First-principles data

Within a learned potential, harmonic, on a structure that the potential relaxed and DFT didn't, NiGa (P6/mmm) is found to have a ratio of the lowest phonon gap's upper edge to its lower (1 if there is no gap) by a learned potential of 1, a zero-point energy by a learned potential of 34.3 meV per atom and a vibrational entropy at 298 K by a learned potential of 61.6 J/(mol K).
Within a learned potential, harmonic, on a structure that the potential relaxed and DFT didn't, LiBH4 (Cc) is found to have a ratio of the lowest phonon gap's upper edge to its lower (1 if there is no gap) by a learned potential of 2.24, a zero-point energy by a learned potential of 190.2 meV per atom and a vibrational entropy at 298 K by a learned potential of 68.4 J/(mol K). Experiment gives LiBH4 (Pnma) a standard entropy of 75.84 J/(mol K) (298.15 K, quoted from the HSC 5.1 thermochemical database).
trigonal Pd2AgH2 (P3m1) was studied in a learned potential, harmonic, on a structure that the potential relaxed and DFT didn't, where its ratio of the lowest phonon gap's upper edge to its lower (1 if there is no gap) by a learned potential equals 3.65, its zero-point energy by a learned potential equals 88.0 meV per atom and its vibrational entropy at 298 K by a learned potential equals 127.5 J/(mol K).
Within a learned potential, harmonic, on a structure that the potential relaxed and DFT didn't, tetragonal TiMoH3 (P4/nmm) (element: H) is found to have a ratio of the lowest phonon gap's upper edge to its lower (1 if there is no gap) by a learned potential of 3.58, a zero-point energy by a learned potential of 158.0 meV per atom, a vibrational entropy at 298 K by a learned potential of 58.0 J/(mol K), a mean frequency of H's vibrations by a learned potential of 1277 cm⁻¹ and a root-mean-square displacement of H along one axis at 298 K by a learned potential of 0.126 Å.
orthorhombic ZrCoH3 (Cmcm) (element: H) was studied in a learned potential, harmonic, on a structure that the potential relaxed and DFT didn't, where its ratio of the lowest phonon gap's upper edge to its lower (1 if there is no gap) by a learned potential equals 3.57, its zero-point energy by a learned potential equals 140.8 meV per atom, its vibrational entropy at 298 K by a learned potential equals 65.0 J/(mol K), its mean frequency of H's vibrations by a learned potential equals 1142 cm⁻¹ and its root-mean-square displacement of H along one axis at 298 K by a learned potential equals 0.131 Å.
Within a learned potential, harmonic, on a structure that the potential relaxed and DFT didn't, tetragonal TiFe6Si (P4/mmm) is found to have a ratio of the lowest phonon gap's upper edge to its lower (1 if there is no gap) by a learned potential of 1, a zero-point energy by a learned potential of 42.3 meV per atom and a vibrational entropy at 298 K by a learned potential of 201.6 J/(mol K).
Within a learned potential, harmonic, on a structure that the potential relaxed and DFT didn't, orthorhombic MgH(BH4) (P2_12_12_1) is found to have a ratio of the lowest phonon gap's upper edge to its lower (1 if there is no gap) by a learned potential of 1.53, a zero-point energy by a learned potential of 191.7 meV per atom and a vibrational entropy at 298 K by a learned potential of 82.6 J/(mol K).
Within a learned potential, harmonic, on a structure that the potential relaxed and DFT didn't, orthorhombic Na3PO4 (Pnma) is found to have a ratio of the lowest phonon gap's upper edge to its lower (1 if there is no gap) by a learned potential of 1.27, a zero-point energy by a learned potential of 75.4 meV per atom and a vibrational entropy at 298 K by a learned potential of 164.0 J/(mol K). When Na3PO4 (P-421c) is measured, the standard entropy is 41.54 cal/(mol K) (298.15 K, adiabatic calorimetry).
hexagonal BaSrI4 (P-6) was studied in a learned potential, harmonic, on a structure that the potential relaxed and DFT didn't, where its ratio of the lowest phonon gap's upper edge to its lower (1 if there is no gap) by a learned potential equals 1, its zero-point energy by a learned potential equals 14.0 meV per atom and its vibrational entropy at 298 K by a learned potential equals 315.0 J/(mol K).
orthorhombic Zn2SbN3 (Imm2) (element: Sb) was studied in a learned potential, harmonic, on a structure that the potential relaxed and DFT didn't, where its ratio of the lowest phonon gap's upper edge to its lower (1 if there is no gap) by a learned potential equals 1.49, its zero-point energy by a learned potential equals 69.1 meV per atom, its vibrational entropy at 298 K by a learned potential equals 118.2 J/(mol K), its mean frequency of Sb's vibrations by a learned potential equals 210 cm⁻¹ and its root-mean-square displacement of Sb along one axis at 298 K by a learned potential equals 0.061 Å.
hexagonal YCu2Zn3 (P6/mmm) (element: Y) was studied in a learned potential, harmonic, on a structure that the potential relaxed and DFT didn't, where its ratio of the lowest phonon gap's upper edge to its lower (1 if there is no gap) by a learned potential equals 1, its zero-point energy by a learned potential equals 26.7 meV per atom, its vibrational entropy at 298 K by a learned potential equals 218.4 J/(mol K), its mean frequency of Y's vibrations by a learned potential equals 126 cm⁻¹ and its root-mean-square displacement of Y along one axis at 298 K by a learned potential equals 0.086 Å.
Within a learned potential, harmonic, on a structure that the potential relaxed and DFT didn't, monoclinic YBO3 (C2/c) is found to have a ratio of the lowest phonon gap's upper edge to its lower (1 if there is no gap) by a learned potential of 1.03, a zero-point energy by a learned potential of 97.9 meV per atom and a vibrational entropy at 298 K by a learned potential of 66.5 J/(mol K).
trigonal LaYIrI (P-3m1) was studied in a learned potential, harmonic, on a structure that the potential relaxed and DFT didn't, where its ratio of the lowest phonon gap's upper edge to its lower (1 if there is no gap) by a learned potential equals 1, its zero-point energy by a learned potential equals 18.6 meV per atom and its vibrational entropy at 298 K by a learned potential equals 182.8 J/(mol K).
NaLi3Zr2F12 (I41/acd) (element: Na) was studied in a learned potential, harmonic, on a structure that the potential relaxed and DFT didn't, where its ratio of the lowest phonon gap's upper edge to its lower (1 if there is no gap) by a learned potential equals 1.4, its zero-point energy by a learned potential equals 54.5 meV per atom, its vibrational entropy at 298 K by a learned potential equals 457 J/(mol K), its mean frequency of Na's vibrations by a learned potential equals 144 cm⁻¹ and its root-mean-square displacement of Na along one axis at 298 K by a learned potential equals 0.179 Å.